DFT results

## YHfCoGe2 (I-4m2)
MACE-MPA-0 (machine-learned potential) results
G_H: 48.95 GPa
Hill Young's modulus E_H: 127.0 GPa
C11: 149.2 GPa
C12: 81.01 GPa
C13: 72.04 GPa
C33: 198.4 GPa

## KBaAs (F-43m)
PET-OMat-S (machine-learned potential) results
G_H: 7.85 GPa
Hill Young's modulus E_H: 20.82 GPa
C11: 38.07 GPa
C12: 10.90 GPa
C44: 5.35 GPa
polycrystalline Poisson's ratio ν (Hill average): 0.326

## ordered Sn0.25Ge0.125Si0.625 (P1)
PET-MAD-S 1.6 (machine-learned potential) results
G_H: 38.67 GPa
Hill Young's modulus E_H: 97.87 GPa
frequency of the highest optical mode at Γ in the computed cell: 454.4 cm⁻¹
energy difference ΔE with respect to the Amm2 ordered configuration: 5.805 meV per atom
polycrystalline Poisson's ratio ν (Hill average): 0.265
Vickers hardness predicted by an empirical model: 5.840 GPa

## MnCN2 (P6_3/mmc)
DFT-PBEsol results
remark: not the ground state
G_H: 31.31 GPa
Hill Young's modulus E_H: 83.58 GPa
C11: 109.0 GPa
C12: 34.99 GPa
C13: 63.50 GPa
C33: 328.6 GPa

## Cs2RbIrH6 (Fm-3m)
BEEF-vdW results
G_H: 11.76 GPa
Hill Young's modulus E_H: 29.64 GPa
C11: 35.23 GPa
C12: 13.27 GPa
C44: 12.31 GPa
polycrystalline Poisson's ratio ν (Hill average): 0.260

## α-SnS (Pnma)
DFT-PBEsol results
remark: doubtful: it relaxed to a cell whose proportions differ from the given one's by over 8%
G_H: 24.62 GPa
Hill Young's modulus E_H: 60.86 GPa
polycrystalline Poisson's ratio ν (Hill average): 0.236
longitudinal sound speed in the polycrystalline material: 3.656 km s⁻¹
transverse sound velocity v_t of the polycrystalline aggregate: 2.149 km s⁻¹
experiment: shear modulus 23.1 GPa (at room temperature, from the speeds of sound, on a sintered polycrystal), Young's modulus 39.6 GPa (ultrasonic pulse echo), Poisson's ratio 0.37 (ultrasonic pulse echo), longitudinal speed of sound 3715 m/s (ultrasonic pulse echo), transverse speed of sound 1701 m/s (ultrasonic pulse echo)

## ordered Al0.5Ga0.5As0.75Sb0.25 (Amm2)
PET-OMat-S+D3(BJ) (machine-learned potential) results
G_H: 35.97 GPa
Hill Young's modulus E_H: 90.87 GPa
frequency of the highest optical mode at Γ in the computed cell: 367.9 cm⁻¹
polycrystalline Poisson's ratio ν (Hill average): 0.263
Vickers hardness predicted by an empirical model: 5.431 GPa
longitudinal sound speed in the polycrystalline material: 4.932 km s⁻¹

## Co3Zn (P-6m2)
MACE-MPA-0 (machine-learned potential) results
G_H: 73.35 GPa
Hill Young's modulus E_H: 191.7 GPa
C11: 272.6 GPa
C12: 130.8 GPa
C13: 98.31 GPa
C33: 288.4 GPa

## C15 LaOs2
PET-MAD-S 1.6 (machine-learned potential) results
G_H: 26.67 GPa
Hill Young's modulus E_H: 75.41 GPa
C11: 178.5 GPa
C12: 129.6 GPa
C44: 28.27 GPa
polycrystalline Poisson's ratio ν (Hill average): 0.414

## SrNi2Ga2 (P4/nmm)
MACE-MPA-0 (machine-learned potential) results
G_H: 24.02 GPa
Hill Young's modulus E_H: 64.27 GPa
ΔE relative to I4/mmm: 8.13 meV per atom
polycrystalline Poisson's ratio ν (Hill average): 0.338
longitudinal sound speed in the polycrystalline material: 3.973 km s⁻¹
transverse sound velocity v_t of the polycrystalline aggregate: 1.964 km s⁻¹

## Ni3PdZn8 (Pm-3m)
MACE-MPA-0 (machine-learned potential) results
G_H: 12.63 GPa
Hill Young's modulus E_H: 36.05 GPa
C11: 98.29 GPa
C12: 74.74 GPa
C44: 13.24 GPa
polycrystalline Poisson's ratio ν (Hill average): 0.427

## Cd2HgTe3 (Cmc2_1)
PET-OMAD-S (machine-learned potential) results
G_H: 12.27 GPa
Hill Young's modulus E_H: 33.38 GPa
ΔH_mix relative to CdTe (P63mc) and HgTe (P63mc): 2.946 meV per atom
polycrystalline Poisson's ratio ν (Hill average): 0.361
longitudinal sound speed in the polycrystalline material: 2.941 km s⁻¹
transverse sound velocity v_t of the polycrystalline aggregate: 1.373 km s⁻¹

## HfPd2Al (P4/mmm)
PET-OMAD-S (machine-learned potential) results
G_H: 42.98 GPa
Hill Young's modulus E_H: 117.9 GPa
frequency of the highest optical mode at Γ in the computed cell: 280.2 cm⁻¹
ΔE relative to Fm-3m: 48.41 meV per atom
polycrystalline Poisson's ratio ν (Hill average): 0.371

## AlSCl (P21/m)
PET-OMat-S+D3(BJ) (machine-learned potential) results
G_H: 9.43 GPa
Hill Young's modulus E_H: 23.39 GPa
polycrystalline Poisson's ratio ν (Hill average): 0.240

## SnSiGeSe6 (C2)
PET-MAD-S 1.6+D3(BJ) (machine-learned potential) results
G_H: 14.95 GPa
Hill Young's modulus E_H: 37.25 GPa
frequency of the highest optical mode at Γ in the computed cell: 452.4 cm⁻¹
ΔH_mix relative to SnGe2Se6 (C2/c) and SnSi2Se6 (C2/c): -1.124 meV per atom
polycrystalline Poisson's ratio ν (Hill average): 0.245
longitudinal sound speed in the polycrystalline material: 3.080 km s⁻¹

## Ba2LiMgAu4Zn4 (C2/m)
PET-OMat-S (machine-learned potential) results
G_H: 15.37 GPa
Hill Young's modulus E_H: 41.89 GPa
polycrystalline Poisson's ratio ν (Hill average): 0.363
longitudinal sound speed in the polycrystalline material: 2.959 km s⁻¹
transverse sound velocity v_t of the polycrystalline aggregate: 1.373 km s⁻¹
θ_D from the mean sound velocity: 161.9 K

## ScPdSn2 (P4/nmm)
PET-OMat-S (machine-learned potential) results
G_H: 28.66 GPa
Hill Young's modulus E_H: 75.77 GPa
C11: 101.0 GPa
C12: 60.01 GPa
C13: 49.63 GPa
C33: 117.3 GPa

## Na2ScSbSe4 (P2/m)
DFT-r2SCAN results
G_H: 28.32 GPa
Hill Young's modulus E_H: 69.88 GPa
polycrystalline Poisson's ratio ν (Hill average): 0.234
longitudinal sound speed in the polycrystalline material: 4.262 km s⁻¹
transverse sound velocity v_t of the polycrystalline aggregate: 2.512 km s⁻¹

## La3ZnCdSn2 (Imm2)
MACE-MPA-0 (machine-learned potential) results
G_H: 22.19 GPa
Hill Young's modulus E_H: 57.63 GPa
frequency of the highest optical mode at Γ in the computed cell: 188.5 cm⁻¹
polycrystalline Poisson's ratio ν (Hill average): 0.298
longitudinal sound speed in the polycrystalline material: 3.428 km s⁻¹
transverse sound velocity v_t of the polycrystalline aggregate: 1.837 km s⁻¹

## ScCuOS (R-3m)
MACE-MPA-0 (machine-learned potential) results
G_H: 55.34 GPa
Hill Young's modulus E_H: 142.8 GPa
C11: 185.2 GPa
C12: 93.38 GPa
C13: 69.89 GPa
C33: 185.2 GPa

## InGaAl4P2Sb4 (Cm)
PET-OMat-S+D3(BJ) (machine-learned potential) results
G_H: 30.94 GPa
Hill Young's modulus E_H: 79.01 GPa
frequency of the highest optical mode at Γ in the computed cell: 432.7 cm⁻¹
ΔH_mix relative to GaAl2PSb2 (Imm2) and InAl2PSb2 (Imm2): 0.788 meV per atom
polycrystalline Poisson's ratio ν (Hill average): 0.277
Vickers hardness predicted by an empirical model: 4.672 GPa

## ordered Ti2IrSi1.5Ge0.5 (Imma)
PET-OMat-S (machine-learned potential) results
G_H: 98.98 GPa
Hill Young's modulus E_H: 248.8 GPa
frequency of the highest optical mode at Γ in the computed cell: 455.4 cm⁻¹
energy difference ΔE with respect to the Amm2 ordered configuration: 3.930 meV per atom
polycrystalline Poisson's ratio ν (Hill average): 0.257
longitudinal sound speed in the polycrystalline material: 6.112 km s⁻¹

## Sc5CN4 (I4/m)
PET-OMAD-S (machine-learned potential) results
G_H: 134.9 GPa
Hill Young's modulus E_H: 327.8 GPa
C11: 377.4 GPa
C12: 98.98 GPa
C13: 97.63 GPa
C33: 381.8 GPa

## MgSiF6 (Fm-3m)
DFT-PBEsol results
G_H: 48.20 GPa
Hill Young's modulus E_H: 122.3 GPa
C11: 211.4 GPa
C12: 26.69 GPa
C44: 30.21 GPa

## Mg2Sc2Pd3Pt9 (Cm), Cm-ordered, unlike-pair fraction 42%
PET-OMAD-S (machine-learned potential) results
G_H: 80.09 GPa
Hill Young's modulus E_H: 211.7 GPa
energy difference ΔE with respect to the I4/mmm ordered configuration: 2.797 meV per atom
polycrystalline Poisson's ratio ν (Hill average): 0.321
longitudinal sound speed in the polycrystalline material: 4.479 km s⁻¹
transverse sound velocity v_t of the polycrystalline aggregate: 2.298 km s⁻¹

## Re2MoS5Se (Cm)
rVV10 results
G_H: 30.18 GPa
Hill Young's modulus E_H: 76.26 GPa
polycrystalline Poisson's ratio ν (Hill average): 0.263

## Al2NP (Pmn2_1)
DFT-PBEsol results
G_H: 50.69 GPa
Hill Young's modulus E_H: 133.2 GPa
polycrystalline Poisson's ratio ν (Hill average): 0.314
Vickers hardness predicted by an empirical model: 7.655 GPa
longitudinal sound speed in the polycrystalline material: 8.142 km s⁻¹
transverse sound velocity v_t of the polycrystalline aggregate: 4.240 km s⁻¹

## Co5Pd2Ni5 (C2/m)
PET-OMat-S (machine-learned potential) results
G_H: 87.66 GPa
Hill Young's modulus E_H: 226.4 GPa
polycrystalline Poisson's ratio ν (Hill average): 0.291
longitudinal sound speed in the polycrystalline material: 5.589 km s⁻¹
transverse sound velocity v_t of the polycrystalline aggregate: 3.032 km s⁻¹
θ_D from the mean sound velocity: 444.6 K

## ordered HgAs0.25P1.75 (P1)
DFT-PBEsol results
G_H: 30.50 GPa
Hill Young's modulus E_H: 78.76 GPa
frequency of the highest optical mode at Γ in the computed cell: 450.0 cm⁻¹
ΔH_mix relative to HgP2 (Pna21) and HgAs2 (Pna21): 7.352 meV per atom
polycrystalline Poisson's ratio ν (Hill average): 0.291
longitudinal sound speed in the polycrystalline material: 3.969 km s⁻¹

## HgCu4S5 (I-4)
SevenNet-0 (machine-learned potential) results
G_H: 12.45 GPa
Hill Young's modulus E_H: 35.44 GPa
C11: 89.59 GPa
C12: 68.06 GPa
C13: 72.17 GPa
C33: 85.40 GPa

## Al8P5Bi3 (Pm)
DFT-PBEsol results
G_H: 32.83 GPa
Hill Young's modulus E_H: 84.04 GPa
frequency of the highest optical mode at Γ in the computed cell: 421.1 cm⁻¹
polycrystalline Poisson's ratio ν (Hill average): 0.280
longitudinal sound speed in the polycrystalline material: 4.991 km s⁻¹
transverse sound velocity v_t of the polycrystalline aggregate: 2.759 km s⁻¹

## BaNi2Ge2O7 (I4/mmm)
DFT-HSE06 results
remark: not the ground state
G_H: 96.89 GPa
Hill Young's modulus E_H: 248.0 GPa
C11: 308.8 GPa
C12: 117.2 GPa
C13: 123.9 GPa
C33: 346.2 GPa